First-principles data

1. FeS [P-6m2]: PET-OMat-S (machine-learned potential) (remark: not the ground state) single-crystal elastic constant C44 47.68 GPa, νH 0.303, speed of sound (longitudinal, polycrystalline) 5.863 km s⁻¹, transverse acoustic velocity vT in polycrystalline form 3.116 km s⁻¹, θD from elastic constants 433.0 K; vs measured: FeS (tetragonal anti-PbO type, P4/nmm): Debye temperature = 257 K (single crystal, calorimetric, relaxation calorimetry)
2. Fe3CoRh2 [Cmmm]: r²SCAN V/N 12.8 Å³ per atom
3. InSbS3 [C2/m], 2D form, 1 layer: SevenNet-l3i5+D3(BJ) (machine-learned potential) cleavage energy Ecl 0.34 J/m²
4. C5H14Cl2N2O3Pt [P-1]: r²SCAN+rVV10 hole effective mass mh* at 3° from [001] 4.7 m₀
5. La3C3Cl2 [P21/c], (010) face, outermost layer C, subsurface Cl: r²SCAN E_surf 0.89 J/m²
6. Hf4MnN2 [Cmcm]: r²SCAN unsigned on-site spin magnetic moment (Mn, w/ SOC) 2.41 μB
7. PuCu2Cs2O6 [C2/m]: r²SCAN+U spin polarization P of the electric current 100 %
8. ZnCu8Y3 [R3m]: r²SCAN ρλ product along the least favorable axis 17.3 ×10⁻¹⁶ Ω m²
9. ZnP2S6 [C2/c], arsenic incorporated on the sulfur sublattice, site 8f at 0.15 0.44 0.58: r²SCAN with HSE06 band edges (1+/0) charge transition level above the VBM 0.62 eV, donor ionization energy (1+/0) 2.42 eV, acceptor ionization energy (0/1−) 1.49 eV, (0/1−) charge transition level below the CBM 1.56 eV
10. AgHg2Ga [R3m]: r²SCAN frequency of the lowest Γ-point optical mode (negative values denote imaginary frequencies) 29.22 1/cm
11. RuTiK2F6 [Fm-3m]: r²SCAN+D3(BJ)-ATM (remark: doubtful) net magnetic moment μ 0.20 μ_B/atom
12. IrKCl2F4 [P42/mcm]: r²SCAN V/N 20.7 Å³ per atom
13. FeB-type NiY [Pnma]: r²SCAN mass density 6.10 g cm⁻³, atomization energy per atom 4.76 eV atom⁻¹, density of states at the Fermi level 0.702 per eV per atom
14. wurtzite AlN [P63mc], C on N's site next to Ge on Al's site: r²SCAN metastable (1−/2−) charge transition level above the VBM 4.49 eV
15. In2H2IBr3 [P3m1]: LDA density of states within about 0.2 eV of the Fermi energy 0.213 states/eV per atom
16. AlInAuCa [C2/m]: r²SCAN ρλ product along the least favorable axis 24.0 ×10⁻¹⁶ Ω m²
17. β-GaS [P63/mmc], O on S's site, in the growth that favours it most: r²SCAN+rVV10 with HSE06 band edges energy of formation for net charge +1 with the electron chemical potential at the VBM 1.25 eV, energy of formation for net charge 0 with the electron chemical potential at the VBM 0.70 eV, energy of formation for net charge -1 with the electron chemical potential at the VBM 3.26 eV, energy of formation for net charge -2 with the electron chemical potential at the VBM 5.86 eV
18. Si2H2Cl4 [P21/c], at 4 GPa: BLYP+D3(BJ) calculated bandgap 4.17 eV
19. In (101) on top of rhombohedral perovskite-type LaAlO3 (10−10): r²SCAN+rVV10 with HSE06 band edges n-type Schottky barrier height 1.37 eV
20. PaCr2BeO6 [P1]: r²SCAN+U largest local spin moment inside an integration sphere 3.00 μB
21. Si2Te [Cmcm]: r²SCAN+rVV10 shear modulus 22 GPa, Young's modulus of elasticity 55 GPa
22. Bi9YBa10O30 [P-1]: r²SCAN Bader partial charge averaged over Ba sites 1.60 e, Bader partial charge averaged over Y sites 2.22 e, Bader partial charge averaged over Bi sites 2.29 e, Bader partial charge averaged over O sites -1.29 e
23. alpha-ruthenium tetraphosphide, conduction-band electrons: r²SCAN+SOC (remark: The undoped crystal's own electrons and holes change the coefficient by 10 μV/K or more up to 10¹⁹ per cm³ at 900 K, and the second set's often at heavier doping and lower temperature too. Those values hang on the gap, and on giving electrons and holes the same relaxation time. r2SCAN usually makes a gap too narrow. HSE06 gives these bands a gap of 1.49 eV) Seebeck coefficient (1e+18 cm⁻³ doping, 900 K) -149 uV/K, Seebeck coefficient (1e+19 cm⁻³ doping, 900 K) -546 uV/K, Seebeck coefficient (1e+20 cm⁻³ doping, 900 K) -385 uV/K, Seebeck coefficient (1e+21 cm⁻³ doping, 900 K) -192 uV/K
24. C10H6F3LiN6 [P-1]: HSE06 calculated smallest direct gap 4.57 eV, calculated band-gap energy (incl. SOC) 4.57 eV